First-principles data

At the DFT (r2SCAN) level, CeThC (P4/nmm) shows a calculated density of 8.77 g/cm³, an atomization energy per atom of 6.09 eV per atom and an electronic DOS g(E_F) of 0.858 per eV per atom.

At the DFT (r2SCAN) level, B2 ScRh (Pm-3m) shows a calculated density of 7.42 g/cm³, a ΔE vs. competing phases of -132 meV atom⁻¹, an atomization energy per atom of 5.81 eV per atom and an electronic DOS g(E_F) of 0.27 per eV per atom.

At the DFT (r2SCAN) level, Eu2VO4 (I4/mmm) shows a calculated density of 7.74 g/cm³, a ΔE vs. competing phases of -31 meV atom⁻¹, an atomization energy per atom of 6.04 eV per atom and an electronic DOS g(E_F) of 1.06 per eV per atom.

According to DFT (PBE), GdScRh2 (P4/mmm) has a calculated density of 8.09 g/cm³, a ΔE vs. competing phases of 401 meV atom⁻¹, an atomization energy per atom of 5.30 eV per atom and an electronic DOS g(E_F) of 0.15 per eV per atom.

According to DFT (PBEsol), D022 TaAl3 (I4/mmm) has a calculated density of 6.978 g/cm³, a mean nearest-neighbour distance of 2.708 Å, a lattice parameter a of 3.829 Å, a c lattice constant of 8.500 Å and an average nearest-neighbor distance at the 12-coordinate Ta site of 2.810 Å. As measured, TaAl3 (I4/mmm) has a density of 6.92 g/cm³ (X-ray density) and a = 3.85 Å (TiAl3 type (DO22)).

At the r2SCAN+U level, Na2FeF6 (P42/mnm) shows a calculated density of 3.01 g/cm³.

According to DFT (PBEsol), B11 TiAu (P4/nmm) has a calculated density of 12.40 g/cm³, a mean nearest-neighbour distance of 2.701 Å, a lattice parameter a of 3.303 Å, a c lattice constant of 6.012 Å and an average nearest-neighbor distance at the 12-coordinate Au site of 2.909 Å. When it is measured, a = 3.335, c = 6.028 Å.

According to r2SCAN+D4, molybdenum dibromide dioxide (Cc) has a calculated density of 4.21 g/cm³ and a ΔE vs. competing phases of -38 meV atom⁻¹.

According to DFT (r2SCAN), B2 HfPt (Pm-3m) has a calculated density of 17.03 g/cm³, an atomization energy per atom of 7.03 eV per atom and an electronic DOS g(E_F) of 0.71 per eV per atom.

At the DFT (r2SCAN) level, LaRuCuGa3 (P-6m2) shows a calculated density of 8.05 g/cm³, a ΔE vs. competing phases of 102 meV atom⁻¹, an atomization energy per atom of 4.20 eV per atom and an electronic DOS g(E_F) of 0.87 per eV per atom.

At the DFT (PBEsol) level, ScRhH3 (Cmcm) shows a calculated density of 5.92 g/cm³ and an electronic DOS g(E_F) of 0.15 per eV per atom.

At the DFT (r2SCAN) level, RbLiBeF4 (P31c) shows a calculated density of 2.93 g/cm³, a ΔE vs. competing phases of -5 meV atom⁻¹ and an atomization energy per atom of 4.71 eV per atom.

According to DFT (r2SCAN), MgScAlO4 (R3m) has a calculated density of 3.54 g/cm³, a ΔE vs. competing phases of 54 meV atom⁻¹ and an atomization energy per atom of 6.33 eV per atom.

At the r2SCAN+D3 level, (H3O)SiH3F2 (P1) shows a calculated density of 1.47 g/cm³.

According to r2SCAN+rVV10, Rb2PdI5Br (Fmm2) has a calculated density of 4.92 g/cm³, a ΔE vs. competing phases of 21 meV atom⁻¹ and an atomization energy per atom of 2.56 eV per atom.

At the DFT (r2SCAN) level, LiYCo2 (Pmma) shows a calculated density of 5.01 g/cm³, an atomization energy per atom of 3.81 eV per atom and an electronic DOS g(E_F) of 0.59 per eV per atom.

At the DFT (PBE) level, high-pressure Ama2 lithium borohydride shows a calculated density of 0.70 g/cm³, a ΔE vs. competing phases of 20 meV atom⁻¹ and an atomization energy per atom of 3.14 eV per atom. Experimentally, LiBH4 (Pnma) has a density of 0.666 g/cm³.

According to DFT (PBE), ZrPtGe2 (Pmn21) has a calculated density of 9.880 g/cm³, a mean nearest-neighbour distance of 2.613 Å, a lattice parameter a of 4.110 Å, a unit-cell parameter b of 6.286 Å, a c lattice constant of 5.615 Å and an average nearest-neighbor distance around Ge (CN = 10) of 2.910 Å.

At the r2SCAN+rVV10 level, CuAl2Se3Br2 (P-3m1) shows a calculated density of 4.18 g/cm³, a ΔE vs. competing phases of 34 meV atom⁻¹, an atomization energy per atom of 3.69 eV per atom and an electronic DOS g(E_F) of 0.25 per eV per atom.

At the DFT (r2SCAN) level, hcp yttrium (P63/mmc) (no spin) shows a calculated density of 4.41 g/cm³, an atomization energy per atom of 4.08 eV per atom and an electronic DOS g(E_F) of 1.822 per eV per atom. Experimentally, Y (P63/mmc) has a density of 4469 kg/m³ (293 K) and a cohesive energy of 422 kJ/mol (sublimation enthalpy).

According to r2SCAN+U, Pb2MnSiO6 (P21) has a calculated density of 6.26 g/cm³ and a ΔE vs. competing phases of 77 meV atom⁻¹.

According to r2SCAN+rVV10, KHoBeF6 (P21/m) has a calculated density of 4.78 g/cm³ and a ΔE vs. competing phases of -22 meV atom⁻¹.

According to DFT (r2SCAN), BaLaSnS (Cmcm) has a calculated density of 5.41 g/cm³, a ΔE vs. competing phases of 21 meV atom⁻¹, an atomization energy per atom of 4.70 eV per atom and an electronic DOS g(E_F) of 0.61 per eV per atom.

At the DFT (PBE) level, La2Mg (I4/mmm) shows a calculated density of 5.00 g/cm³, a ΔE vs. competing phases of 22 meV atom⁻¹, an atomization energy per atom of 3.38 eV per atom and an electronic DOS g(E_F) of 1.11 per eV per atom.